Computed values

Compound  Space group  System  Method  Remark  Linear specific heat coefficient γ [mJ/(mol K²)]  experiment
Cu2 Pd7  No. 12  -  PBEsol+DMFT  -  31.734  -
As1 Rh1 Sr1  No. 198  -  PBEsol+DMFT  -  1.731  -
Ta4Nb3W  P4/mmm  -  PBEsol+DMFT  -  25.104  -
B1 Pd1  No. 63  -  PBEsol+DMFT  -  1.654  -
Au2 Co1 In1 Pd1  No. 156  -  PBEsol+DMFT  -  35.870  -
Pd3 Ti2  No. 63  -  PBEsol+DMFT  -  10.840  -
Rh3NiGa2  P4/mmm  (110) surface, 6.3 Å film  PBEsol+DMFT  -  26.946  -
ordered Mn3Si1.5Ge0.5  No. 160  pressurized to 3 GPa  PBEsol+DMFT  -  46.545  -
WC-type molybdenum phosphide (MoP)  -  under +1.5% shear between [11-20] and [1-100]  PBEsol+DMFT  -  2.000  MoP (P-6m2): Sommerfeld coefficient = 2.38 mJ/(mol K²) (from the heat capacity, on a single crystal)
TaRuSi  P21/m  (010) surface, 3.7 Å film  PBEsol+DMFT  -  4.872  -
Pd4 Pt1  No. 69  -  PBEsol+DMFT  -  24.795  -
Ni2 Se1 Y2  No. 166  (10-11) surface, d_slab = 13.4 Å  PBEsol+DMFT  -  9.685  -
Ag2 Al1 Ti1  No. 225  -  PBEsol+DMFT  -  6.068  -
In1 Pd6 V1  No. 123  pressurized to 2.5 GPa  PBEsol+DMFT  -  29.800  -
Cu1 Pd2 Zn1  No. 2  -  PBEsol+DMFT  -  2.988  -
Al2 Fe1 Ru1  No. 123  -  PBEsol+DMFT  -  23.272  -
cubic SrNbO3  -  -  PBEsol+DMFT  -  4.150  -
Co3Rh5  P4/mmm  -  PBEsol+DMFT  -  66.792  -
Fe4Ir3Ni  I4/mmm  -  PBEsol+DMFT  not the ground state  79.384  -
ordered NdRuGe0.5Si0.5  No. 99  pressurized to 4 GPa  PBEsol+DMFT  -  5.277  -
Hf2 Ir1 Mn3  No. 166  biaxial ε_∥ = -2%, (11-20) plane  PBEsol+DMFT  not the ground state  102.54  -
Fe2 Mn1 Ti3  No. 123  pressurized to 4 GPa  PBEsol+DMFT  -  20.676  -
Co3 Ni2 Pd1  No. 187  biaxial ε_∥ = -0.5%, (11-20) plane  PBEsol+DMFT  -  152.88  -
Ni1 Os1 Si4 Y2  No. 6  -  PBEsol+DMFT  -  9.488  -